With r2SCAN+U, we obtain for BaNi2HfO6 (space group P1) a magnetic moment of 0.00 μB per atom.
With r2SCAN meta-GGA, we obtain for LaYPdPt (space group Amm2) an elastic modulus c11 of 120 GPa, an elastic modulus c12 of 75.0 GPa, an elastic modulus c13 of 83.5 GPa, an elastic modulus c22 of 112 GPa, an elastic modulus c23 of 61.2 GPa and an elastic modulus c33 of 131 GPa.
With r2SCAN+U, we obtain for CsCaUI6 (space group P-31c) an unsigned on-site spin magnetic moment (U, w/ SOC) of 2.76 Bohr magnetons and a total spin magnetization with SOC of 2.90 μB per formula unit.
Calculations on Ag2CdSnBr6 (space group R3) with r2SCAN+rVV10 yield a tin 5p occupation number per atom of 1.4, a bromine 4p occupation number per atom of 5.5 and a normalized first moment of the occupied Br 4p projected density of states about the VBM of -2.68 eV.
With r2SCAN + SOC, we obtain for InIrSe3 (space group R-3) (remark: The undoped crystal's own electrons and holes change the coefficient by 10 μV/K or more up to 10¹⁸ per cm³ at 300 K, up to 10²⁰ at 600 K and up to 10²⁰ at 900 K, and the second set's often at heavier doping and lower temperature too. Those values, of which some even have their sign reversed, hang on the gap, and on giving electrons and holes the same relaxation time. r2SCAN usually makes a gap too narrow. HSE06 gives these bands a gap of 0.73 eV) a S_a (undoped, 300 K) of -306 μV K⁻¹, a S_a (undoped, 600 K) of -124 μV K⁻¹, a S_a (undoped, 900 K) of -56 μV K⁻¹, a S_c (undoped, 300 K) of -405 μV K⁻¹, a S_c (undoped, 600 K) of -223 μV K⁻¹ and a S_c (undoped, 900 K) of -220 μV K⁻¹.
With r2SCAN meta-GGA, we obtain for AgHgPS3 (space group Cc) an effective mass m_n* for electrons 7° away from [10−1] of 0.42 m_0, an electron m* (∥ b) of 0.48 m_0 and an effective mass m_n* for electrons 18° away from [101] of 0.98 m_0.
Calculations on a two-dimensional (2D) nanosheet of VSe2H (space group R3m) (N = 5 layers) with rVV10 yield an energy of cleavage of 0.48 J m-2.
Calculations on Rb2NpBr4F2 (space group C2/m) with r2SCAN+rVV10 yield a d_NN(Np–F) of 2.09 Å, a d_NN(Np–Br) of 2.80 Å and a d_NN(Rb–F) of 2.88 Å.
Calculations on Ca3LaRhO6 (space group R-3c) (temperature: 300 K) with r2SCAN meta-GGA yield a frequency below which phonons contribute 50% of κ_L in 100 nm grains of 80 cm^-1 and a frequency below which phonons contribute 90% of κ_L in 100 nm grains of 307 cm^-1.
With r2SCAN meta-GGA, we obtain for K2GeSe3 (space group P-1) a r2SCAN high-frequency relative permittivity of 4.16.
Calculations on K2SiH2F4 (space group C2/m) with r2SCAN meta-GGA yield a m_e* of 1.40 m_0.
Calculations on SrTiO3 (100) (Pm-3m) covered by PrOI (001) (P4/nmm) with r2SCAN+rVV10 yield an ideal work of separation of 0.395 J m-2, a minimum interfacial distance of 3.18 Å and an interface dipole of -0.818 eV.
Calculations on NbRhSi(001) (space group Pnma) (top layer Rh, then Si) with r2SCAN meta-GGA yield a displacement of surface rhodium atoms away from the middle of the slab of -0.20 Å.
Calculations on Ce3Re2N6 (space group I4/mmm) with r2SCAN meta-GGA yield a d_NN(Re–N) of 1.96 Å and a d_NN(Ce–N) of 2.21 Å.
Calculations on PdAuZn2 (space group Pmma) with r2SCAN meta-GGA yield a mean Bader basin volume V_Bader of Pd of 17.0 Å3, a mean Bader basin volume V_Bader of Au of 19.7 Å3 and a mean Bader basin volume V_Bader of Zn of 11.3 Å3.
With LDA (VWN), we obtain for PtNi (space group R-3m) (NM calculation) a DOS within ~0.4 eV of E_F of 1.962 states/eV per atom.
Calculations on zirconium monosilicide (space group Fm-3m) with HSE06 hybrid DFT (remark: doubtful: it includes the strain energy of another functional's geometry) yield an energy relative to the Cmcm phase of 252.7 meV per atom.
Measurements on B6As (R-3m) find a band gap of 3.47 eV (0 K, photoluminescence at 8-294 K). Calculations on icosahedral boron arsenide (B6As) with HSE06 hybrid DFT yield a calculated VBM–CBM gap of 3.40 eV.
Calculations on electrons in celestine (SrSO4) (space group Pnma) with r2SCAN + SOC yield a S at carrier concentration 1e+18 cm⁻³ and T = 300 K of -402 μV K⁻¹, a S at carrier concentration 1e+19 cm⁻³ and T = 300 K of -211 μV K⁻¹ and a S at carrier concentration 1e+20 cm⁻³ and T = 300 K of -67 μV K⁻¹.
Calculations on hole transport in K3Si(NO3)F6 (space group P6_3/mmc) with r2SCAN + SOC (remark: The holes are so heavy that they may hop rather than move in bands, which the calculation assumes) yield a maximum S²σ/τ at room temperature of 6.4 ×10¹⁰ W/(m K² s), a maximum S²σ/τ at 600 K of 7.2 ×10¹⁰ W/(m K² s) and a maximum S²σ/τ at 900 K of 6.1 ×10¹⁰ W/(m K² s).
Calculations on NdPO4 (space group P6222) with r2SCAN meta-GGA yield a highest polar longitudinal optical phonon frequency of 1156 cm^-1.
Calculations on Ga3BP3Sb (space group Amm2) (constrained to the Al3BP3Sb lattice) with r2SCAN meta-GGA yield a wavenumber of the lowest-lying optical phonon at the Brillouin zone centre (negative if imaginary) of 81.77 cm^-1.
With PET-MAD-S 1.6 (machine-learned potential), we obtain for CdIn4Sb4Se (space group R3m) a cell volume per atom of 33.9 Å3/atom.
Calculations on Y8GeP3S4 (space group R-3m) with r2SCAN meta-GGA yield a mean energy of the filled phosphorus 3p states measured from the Fermi level of -3.29 eV, a sulfur 3p occupation number per atom of 4.7 and a mean energy of the filled sulfur 3p states measured from the Fermi level of -5.09 eV.